Simulation summary

trigonal BCTi2 [P-3m1] was studied in r2SCAN, where its cell volume per atom equals 11 Å³ per atom.
tetragonal BiHf2SbTi2 [I4mm] was studied in OFR2, where its cell volume per atom equals 20 Å³ per atom.
monoclinic BrClSr [P21/m] was studied in SevenNet-l3i5 (machine-learned potential), where its cell volume per atom equals 34 Å³ per atom.
Within r2SCAN, trigonal As2Gd3Te [P-3m1] is found to have a cell volume per atom of 27 Å³ per atom.
Within r2SCAN, tetragonal N7Zr8 [P4/mmm] is found to have a cell volume per atom of 13 Å³ per atom.
triclinic Ag8Bi7Cl40GaK8 [P-1] (no spin) was studied in HSEsol, where its cell volume per atom equals 30 Å³ per atom.
trigonal Al3BiPSb [P3m1] was studied in PBE0, where its cell volume per atom equals 27 Å³ per atom.
Within LDA, trigonal Mo4STe7 [P3m1] is found to have a cell volume per atom of 23 Å³ per atom.
Within PBEsol, trigonal AsBaMg2P [P3m1] is found to have a cell volume per atom of 25 Å³ per atom.
Within HSE06+D3(BJ), trigonal PtS2Se2Ti [P-3m1] (at 1.5 GPa) is found to have a cell volume per atom of 18 Å³ per atom.
tetragonal CuRh2Sn [P4/mmm] was studied in LDA, where its cell volume per atom equals 14 Å³ per atom. In the lab, CuRh2Sn (Fm-3m) shows a volume of 14.51 Å³/atom (diffraction).
Within r2SCAN+U+rVV10, monoclinic CrF7V [C2] is found to have a cell volume per atom of 12 Å³ per atom.
Within r2SCAN, orthorhombic BCu3O6 [Pnma] is found to have a cell volume per atom of 9 Å³ per atom.
PaTiI6 [P-31m] was studied in r2SCAN+U+rVV10, where its cell volume per atom equals 41 Å³ per atom.
Within PBEsol, monoclinic Co3Ni4Pd [C2/m] (-1% biaxial strain in the (100) plane) is found to have a cell volume per atom of 11 Å³ per atom.
Within r2SCAN, monoclinic AuCa2Si2 [C2/m] is found to have a cell volume per atom of 22 Å³ per atom.
tetragonal CaFI [P4/nmm] was studied in PET-MAD-S 1.6 (machine-learned potential), where its cell volume per atom equals 25 Å³ per atom.
Within r2SCAN, tetragonal Al8Mn4U [I4/mmm] is found to have a cell volume per atom of 16 Å³ per atom. Measurements on it find a volume of 15.17 Å³/atom (diffraction).
orthorhombic HfMoSi [Ima2] was studied in OFR2, where its cell volume per atom equals 16 Å³ per atom.
cubic CuInNiRh [F-43m] was studied in PET-OMat-S (machine-learned potential), where its cell volume per atom equals 14 Å³ per atom.
hexagonal In3La3RhSn2 [P-62m] was studied in PBEsol, where its cell volume per atom equals 26 Å³ per atom.
orthorhombic AlRuTa [Imma] was studied in optPBE-vdW, where its cell volume per atom equals 16 Å³ per atom.
Within EAM (force field), tetragonal MgNiTi [P4/nmm] is found to have a cell volume per atom of 17 Å³ per atom.
PtAlIn [P4/nmm] (+2.25% uniaxial strain along [100]) was studied in SevenNet-0 (machine-learned potential), where its cell volume per atom equals 20 Å³ per atom.
Within r2SCAN+rVV10, monoclinic Ge2La6STe3 [C2/m] is found to have a cell volume per atom of 31 Å³ per atom.
A substitutionally disordered alloy of MoxNb1−xSe2 (x = 0.5) [R3m] was studied in r2SCAN+rVV10, where its cell volume per atom equals 21 Å³ per atom.
tetragonal Ca2O4Tc [I4/mmm] was studied in r2SCAN, where its cell volume per atom equals 13 Å³ per atom.
Within r2SCAN, ferroelectric LiNbO3 (at 12 GPa) is found to have a cell volume per atom of 10 Å³ per atom. When LiNbO3 (R3c) at ambient pressure is measured, the volume is 10.61 Å³/atom (293 K, diffraction).
Within HSE12s, tetragonal FeNi4Pt4Ru [P4mm] (remark: doubtful) is found to have a cell volume per atom of 14 Å³ per atom.
Within r2SCAN, triclinic H4LiN2O6RbS2 [P-1] is found to have a cell volume per atom of 12 Å³ per atom. Experimentally, it has a volume of 12.10 Å³/atom (diffraction).
tetragonal Ga2In5Sb7 [I-4m2] was studied in r2SCAN+D3(BJ), where its cell volume per atom equals 33 Å³ per atom.
Within PET-MAD-S 1.6 (machine-learned potential), monoclinic AlF5Nb [C2/m] is found to have a cell volume per atom of 13 Å³ per atom.